At the r2SCAN, harmonic level, Sc₂Zr₂Ta₇C₉ (R-3m) shows a r2SCAN ratio of the top to the bottom of the first phonon gap (1 if gapless) of 1.29, a vibrational zero-point energy at the r²SCAN level of 68.8 meV atom⁻¹ and a lattice vibrational entropy (r2SCAN, T = 298 K) of 384 J/(mol K).
According to r2SCAN, harmonic, at constant volume, TiCo₄Be₃ (P4/mmm) (element: Co) has a harmonic heat capacity CV at 298 K (r2SCAN) of 160.0 J/(mol K).
According to PBEsol+DMFT, Fe₂ZnSi (P4/mmm) (+4.5% strain along [001], no Poisson relaxation) has a Sommerfeld constant of 30.792 mJ/(mol K²).
At the r²SCAN level, antiperovskite Sr3SnO (Pm-3m) shows an average linear CTE at 300 K of 14.85 ppm/°C, a Grüneisen constant γ at 300 K of 1.511, a CP(T = 300 K) of 120.95 J/(mol K) and a standard entropy at 298.15 K of 194.40 J/(mol K).
At the r2SCAN+rVV10 level, Sr4Bi2N (Cmmm) shows a hull distance of 104 meV atom⁻¹, a cohesive energy (E_coh) of 3.51 eV per atom, a N(EF) of 0.54 per eV per atom, a band value of the electronic specific heat coefficient of 8.89 mJ/(mol K²), a density ρ of 6.09 g/cm³ and a formation energy E_f calculated with spin–orbit coupling (SOC) of -0.992 eV per atom.
According to r²SCAN, CaBeP (P6₃/mmc) has a hull distance of 93 meV atom⁻¹, a cohesive energy (E_coh) of 3.95 eV per atom, a N(EF) of 0.38 per eV per atom, a band value of the electronic specific heat coefficient of 2.67 mJ/(mol K²) and a density ρ of 2.61 g/cm³.
At the r²SCAN level, NbP (I41md) shows a specific heat c at T = 300 K of 0.351 J/g·K and a molar electronic heat capacity Ce of 0.2 J/(mol K).
According to r2SCAN+U+rVV10, rubidium manganese bromide (RbMnBr3) (P6₃cm) has a constant-volume heat capacity (Cv, 50 K) of 71.5 J/(mol K), a constant-volume heat capacity (Cv, 100 K) of 104.0 J/(mol K), a constant-volume heat capacity (Cv, 200 K) of 118.5 J/(mol K), a constant-volume heat capacity (Cv, 298 K) of 122.0 J/(mol K), a constant-volume heat capacity (Cv, 600 K) of 124.0 J/(mol K) and a constant-volume heat capacity (Cv, 1000 K) of 124.5 J/(mol K).
At the r²SCAN level, ZnSnTeO₆ (P321) shows a constant-volume heat capacity (Cv, 50 K) of 22.5 J/(mol K), a constant-volume heat capacity (Cv, 100 K) of 64.8 J/(mol K), a constant-volume heat capacity (Cv, 200 K) of 127.8 J/(mol K), a constant-volume heat capacity (Cv, 298 K) of 164.7 J/(mol K), a constant-volume heat capacity (Cv, 600 K) of 205.2 J/(mol K) and a constant-volume heat capacity (Cv, 1000 K) of 216.9 J/(mol K).
At the r²SCAN level, Ti5Cr7 (P-3m1) shows a hull distance of 146 meV atom⁻¹, a cohesive energy (E_coh) of 3.84 eV per atom, a N(EF) of 0.76 per eV per atom, a band value of the electronic specific heat coefficient of 21.5 mJ/(mol K²) and a density ρ of 6.05 g/cm³.
At the r²SCAN level, Ti₂FeIr₂CuGa₂ (P-4m2) shows a hull distance of 50 meV atom⁻¹, a cohesive energy (E_coh) of 5.33 eV per atom, a N(EF) of 0.51 per eV per atom, a band value of the electronic specific heat coefficient of 9.60 mJ/(mol K²), a density ρ of 11.12 g/cm³ and a formation energy E_f calculated with spin–orbit coupling (SOC) of -0.591 eV per atom.
According to PBEsol+DMFT, a free-standing 2D crystal of MnTa₂S₆ (C2/m) (2 monolayers) has a Sommerfeld constant of 22.680 mJ/(mol K²).
According to r2SCAN+rVV10, SbBrO2F6 (P2/c) has a constant-volume heat capacity (Cv, 50 K) of 62 J/(mol K), a constant-volume heat capacity (Cv, 100 K) of 116 J/(mol K), a constant-volume heat capacity (Cv, 200 K) of 171 J/(mol K), a constant-volume heat capacity (Cv, 298 K) of 200 J/(mol K), a constant-volume heat capacity (Cv, 600 K) of 232 J/(mol K) and a constant-volume heat capacity (Cv, 1000 K) of 243 J/(mol K).
At the r²SCAN level, Chevrel-phase SmMo₆S₈ shows a hull distance of 0.0 meV atom⁻¹, a N(EF) of 0.38 per eV per atom, a band value of the electronic specific heat coefficient of 13.5 mJ/(mol K²) and a density ρ of 5.91 g/cm³.
According to r²SCAN, Ca₂Ir₂Zn₃Ga (Cm) has a hull distance of 52 meV atom⁻¹, a cohesive energy (E_coh) of 3.67 eV per atom, a N(EF) of 0.36 per eV per atom, a band value of the electronic specific heat coefficient of 6.72 mJ/(mol K²), a density ρ of 7.98 g/cm³ and a formation energy E_f calculated with spin–orbit coupling (SOC) of -0.449 eV per atom.
According to PBEsol+DMFT, HfTiAg (P4/nmm) has a Sommerfeld constant of 5.283 mJ/(mol K²).
At the PBEsol+DMFT level, the (100) face of Y₄CoAg (C2/c) (d_slab = 4.1 Å) shows a Sommerfeld constant of 22.770 mJ/(mol K²).
At the PBEsol+DMFT level, Co₄NiAu (P4/mmm) shows a Sommerfeld constant of 133.08 mJ/(mol K²).
According to PBEsol+DMFT, ScNbBi (Fmmm) has a Sommerfeld constant of 5.130 mJ/(mol K²).
According to r²SCAN, RhPd₆Ag (C2/m) has a hull distance of 44 meV atom⁻¹, a cohesive energy (E_coh) of 4.09 eV per atom, a N(EF) of 0.98 per eV per atom, a band value of the electronic specific heat coefficient of 18.48 mJ/(mol K²) and a density ρ of 11.65 g/cm³.
According to r²SCAN, Hf3Zr3FeTe2 (P-62m) has a hull distance of 5 meV atom⁻¹, a cohesive energy (E_coh) of 5.56 eV per atom, a N(EF) of 0.57 per eV per atom, a band value of the electronic specific heat coefficient of 12.06 mJ/(mol K²), a density ρ of 9.88 g/cm³ and a formation energy E_f calculated with spin–orbit coupling (SOC) of -0.520 eV per atom.
According to r²SCAN, SrZn₆Al₄ (P-6m2) has a hull distance of 121 meV atom⁻¹, a cohesive energy (E_coh) of 2.35 eV per atom, a N(EF) of 0.28 per eV per atom, a band value of the electronic specific heat coefficient of 7.2 mJ/(mol K²) and a density ρ of 4.94 g/cm³.
As measured, TiN (Fm-3m) has a linear thermal expansion coefficient of 9.5 10⁻⁶/K (298 K, CVD coating material), a heat capacity of 8.86 cal/(mol K) (298.15 K, low-temperature calorimetry) and a standard entropy of 30.263 J/(mol K) (298 K). According to PBEsol, rocksalt titanium nitride (TiN) (Fm-3m) has an average linear CTE at 300 K of 6.532 ppm/°C, a Grüneisen constant γ at 300 K of 1.791, a CP(T = 300 K) of 37.18 J/(mol K) and a standard entropy at 298.15 K of 29.32 J/(mol K).
According to r²SCAN, Y₈RuCu₂ (C2/m) has a hull distance of 32 meV atom⁻¹, a cohesive energy (E_coh) of 4.44 eV per atom, a N(EF) of 0.64 per eV per atom, a band value of the electronic specific heat coefficient of 16.6 mJ/(mol K²) and a density ρ of 5.50 g/cm³.
According to r²SCAN, Pd₈In₂Sb (C2/m) has a hull distance of 58 meV atom⁻¹, a cohesive energy (E_coh) of 4.10 eV per atom, a N(EF) of 0.42 per eV per atom, a band value of the electronic specific heat coefficient of 10.8 mJ/(mol K²), a density ρ of 11.1 g/cm³ and a formation energy E_f calculated with spin–orbit coupling (SOC) of -0.446 eV per atom.
As measured, Pb (cubic, Fm-3m) has a standard entropy of 64.81 J/(mol K) (298 K). At the PET-OMAD-S (machine-learned potential) level, hcp lead (Pb) (P6₃/mmc) (initial space group C2/m) shows a standard entropy at 298.15 K of 66.04 J/(mol K).
According to a learned potential, harmonic, on a structure that the potential relaxed and DFT didn't, Mo₂Si (I4/mcm) has an edge ratio ν_high/ν_low of the lowest-lying vibrational band gap predicted by an ML potential (1 for a gapless spectrum) of 1.2, a ZPE (MLIP) of 46.5 meV atom⁻¹ and a S_vib (298 K, MLIP) of 74.1 J/(mol K).
At the PBEsol+DMFT level, Ta₅Rh (C2/m) shows a Sommerfeld constant of 8.316 mJ/(mol K²).
Measurements on BiVO4 (monoclinic, C2/c) find a linear thermal expansion coefficient of 4.664 10⁻⁶/K (ceramic, 298 to 508 K, dilatometry). According to PET-OMAD-S (machine-learned potential), tetragonal zircon BVO (BiVO4) (I4₁/amd) has a softest optical mode frequency at q = 0 (negative if unstable) of 72.20 cm-1, an average linear CTE at 300 K of 8.392 ppm/°C, a basal-plane linear expansion coefficient α⊥ at 300 K of 6.230 ppm/°C, a CTE ∥ c at 300 K of 12.71 ppm/°C, a Grüneisen constant γ at 300 K of 1.256 and a CP(T = 300 K) of 118.14 J/(mol K).
According to r²SCAN, V₃Cr₂Rh (P4/mmm) has a hull distance of 71 meV atom⁻¹, a cohesive energy (E_coh) of 4.58 eV per atom, a N(EF) of 0.84 per eV per atom, a band value of the electronic specific heat coefficient of 11.82 mJ/(mol K²) and a density ρ of 7.66 g/cm³.
According to r²SCAN, CuInSeS (R3m) has a hull distance of 79 meV atom⁻¹, a cohesive energy (E_coh) of 3.46 eV per atom, a N(EF) of 0.16 per eV per atom, a band value of the electronic specific heat coefficient of 1.52 mJ/(mol K²) and a density ρ of 5.22 g/cm³.
According to r²SCAN, NiSiAsO (P4/nmm) has a hull distance of 782 meV atom⁻¹, a cohesive energy (E_coh) of 4.33 eV per atom, a N(EF) of 0.49 per eV per atom, a band value of the electronic specific heat coefficient of 4.68 mJ/(mol K²) and a density ρ of 5.39 g/cm³.